Calculated properties

Crystal  Space group  Theory  Remark  Result  lab value
weberite-type Ag2MgGaF7  -  HSE06  -  calculated minimum vertical gap between the valence and conduction bands 3.86 eV; calculated band gap in the presence of spin-orbit coupling 3.74 eV  -
monoclinic Rb3Sb2Br9  P2_1/c, no. 14  HSE06  -  calculated minimum vertical gap between the valence and conduction bands 2.81 eV; calculated band gap in the presence of spin-orbit coupling 2.55 eV; calculated lowest direct bandgap including spin-orbit interaction 2.55 eV  Rb3Sb2Br9 (P-3m1): optical gap = 2.48 eV (at an unstated temperature), optical gap = 2.48 eV
triclinic C20H32MnN6O12  P-1, no. 2  HSE06  -  calculated minimum vertical gap between the valence and conduction bands 3.56 eV  -
rhombohedral K3B6O10Cl  R3m, no. 160  SCAN  -  calculated minimum vertical gap between the valence and conduction bands 6.09 eV  -
monoclinic AlHfO2(BO3)  Cc, no. 9  r2SCAN  -  calculated minimum vertical gap between the valence and conduction bands 5.69 eV  -
rock-salt BaTe  Fm-3m, no. 225  HSE06  -  calculated minimum vertical gap between the valence and conduction bands 2.71 eV  -
Ba3CdNb2O9  P-3m1  HSE06  -  calculated minimum vertical gap between the valence and conduction bands 4.63 eV  -
triclinic (NO)(B2F7)  P1, no. 1  HSE06  -  calculated minimum vertical gap between the valence and conduction bands 5.02 eV  -
TaCl5  C2/m  HSE06  -  calculated minimum vertical gap between the valence and conduction bands 4.15 eV  -
monoclinic Tl2Pt(CN)4  P2_1/c, no. 14  HSE06  -  calculated minimum vertical gap between the valence and conduction bands 3.50 eV; calculated band gap in the presence of spin-orbit coupling 3.15 eV; calculated lowest direct bandgap including spin-orbit interaction 3.22 eV  -
orthorhombic CaMn2O4  Pbcm, no. 57  HSE06  -  calculated minimum vertical gap between the valence and conduction bands 3.65 eV  -
La2MnInSe5  Cmc21  HSE06  -  calculated minimum vertical gap between the valence and conduction bands 0.23 eV  -
tetragonal Sr2ScO3Cl  P4/nmm, no. 129  HSE06  -  calculated minimum vertical gap between the valence and conduction bands 5.79 eV; calculated band gap in the presence of spin-orbit coupling 5.48 eV  -
monoclinic Li2ZnGeS4  Pc, no. 7  HSE06  -  calculated minimum vertical gap between the valence and conduction bands 4.04 eV; calculated band gap in the presence of spin-orbit coupling 3.93 eV; ρ 2.88 g/cm³; ΔE vs. competing phases -26 meV per atom  band gap = 3.49 eV (β, monoclinic); Li2ZnGeS4 (α, orthorhombic): density = 2.922 g/cm³ (calculated from X-ray cell)
rhombohedral K3Y3RhO8  R-3m, no. 166  r2SCAN  -  calculated minimum vertical gap between the valence and conduction bands 0.24 eV  -
monoclinic Ca3Ge2P4  P2_1/c, no. 14  r2SCAN  -  calculated minimum vertical gap between the valence and conduction bands 1.07 eV  -
monoclinic Ba4AsI5  C2/m, no. 12  HSE06  -  calculated minimum vertical gap between the valence and conduction bands 2.28 eV; calculated band gap in the presence of spin-orbit coupling 2.19 eV; calculated lowest direct bandgap including spin-orbit interaction 2.19 eV  -
triclinic MgW4O12  P1, no. 1  r²SCAN+U  -  calculated minimum vertical gap between the valence and conduction bands 0.81 eV  -
Pb(OH)Br  Pnma  r2SCAN  -  calculated minimum vertical gap between the valence and conduction bands 3.65 eV; calculated band gap in the presence of spin-orbit coupling 3.25 eV  -
monoclinic KBSe4  C2/c, no. 15  HSE06  -  calculated minimum vertical gap between the valence and conduction bands 2.20 eV; calculated band gap in the presence of spin-orbit coupling 2.12 eV  -
tetragonal SnF4  I4/mmm, no. 139  GW (G0W0@r²SCAN)  -  calculated minimum vertical gap between the valence and conduction bands 7.91 eV; QP weight at the VBM 0.78; Z_CBM 0.86; calculated band gap in the presence of spin-orbit coupling 7.73 eV; calculated lowest direct bandgap including spin-orbit interaction 7.90 eV  -
CuBe2AlTe4  Pmn21  HSE06+D3  -  calculated minimum vertical gap between the valence and conduction bands 2.51 eV; calculated band gap in the presence of spin-orbit coupling 1.93 eV; ρ 5.42 g/cm³; ΔE vs. competing phases 22 meV per atom  -
rhombohedral MgPdF6  R-3, no. 148  HSE06  -  calculated minimum vertical gap between the valence and conduction bands 4.22 eV; calculated band gap in the presence of spin-orbit coupling 4.22 eV  -
Nd2Fe2O3Se2  I4/mmm  r2SCAN  4f levels left out  calculated minimum vertical gap between the valence and conduction bands 0.60 eV  -